Crystal	Space group	System	measured	Functional	Result
P63/mmc Ta4AlC3(0001) on P-4m2 HgCdTe2(001) [zincblende (100)]	-	-	-	r2SCAN+rVV10	shortest distance across 2.71 Å; interface dipole 0.66 eV
Bi3AsTe3	P2_1/m	-	-	PBEsol	bulk modulus 31 GPa
manganese arsenide	P2_13	spin-unpolarized	MnAs (Pnma): volume 16.73 Å³/atom (diffraction)	r2SCAN	volume 13.0 Å³ per atom
hydrogen sulphide	Pbcm	-	H2S (phase not stated): density 1.217 g/cm³ (78 K)	r2SCAN+rVV10	energy above hull 0.0 meV/atom; cohesive energy 2.76 eV/atom; density 1.34 g/cm³